Simulation summary

tetragonal Pt4GaSi (P4/mmm, #123), Ge dopant on a Ga site, on 1 of 4 sublattice sites / DFT-r2SCAN / a-axis lattice constant: 4.055 angstrom / c lattice constant: 5.782 angstrom / ⟨d⟩ from the doped site to its 8 NNs: 2.508 angstrom / change in average atomic volume: 0.113 %
orthorhombic MoCoRh5In (Pmmm, #47) / PET-OMat-S (machine-learned potential) / enthalpy of formation: -0.17 eV per atom
Bi3ZrNbO9 (P21) / DFT-r2SCAN / stiffness matrix element C11: 155 GPa / stiffness matrix element C12: 28.7 GPa / stiffness matrix element C13: 47.1 GPa / stiffness matrix element C22: 143 GPa / stiffness matrix element C23: 33.4 GPa / stiffness matrix element C33: 106 GPa
tetragonal HfTa2Fe3 (P4/mmm, #123) / DFT-r2SCAN / net magnetization: 0.35 μB/atom
cubic magnesium hexafluorogermanate (Fm-3m, #225) / evGW@r2SCAN / theoretical bandgap: 12.54 eV
hexagonal close-packed titanium, +1.2% (10-10) biaxial strain / HISS / theoretical bandgap: 0.00 eV; vs measured: unstrained Ti (P63/mmc): band gap = 0 eV (a metal, no gap)
orthorhombic YMo2Fe10 (Immm, #71) / DFT-r2SCAN / DOS at EF: 0.58 per eV per atom
orthorhombic FePt2Ni (Cmmm, #65) / optPBE-vdW / net magnetization: 1.17 μB/atom
hexagonal Nb3Co2Mg3 (P-62m, #189) / DFT-PBEsol / cell volume per atom: 16.2 Å3/atom
half-Heusler ScAuSn (F-43m) / DFT-HSE06 / electronic part of the relative permittivity (εel): 17.1 / index of refraction (n): 4.14 / birefringence: 0.000 / reflectance R (hν < Eg): 0.373 / clamped-ion polarisability: 13.6 Å³ per formula unit
HfTaWN3 (P3m1) / WC / enthalpy of formation: -1.18 eV per atom
In4AlSb5 (I-4m2) / DFT-r2SCAN / lowest q = 0 optical phonon frequency ν_opt (minus sign if imaginary): 36.75 1/cm / lattice thermal conductivity at 300 K, averaged over x, y and z: 10.95 W m⁻¹ K⁻¹ / κL perpendicular to c at 300 K: 12.31 W m⁻¹ K⁻¹ / average lattice thermal conductivity of the isotopically pure crystal at 300 K: 11.01 W m⁻¹ K⁻¹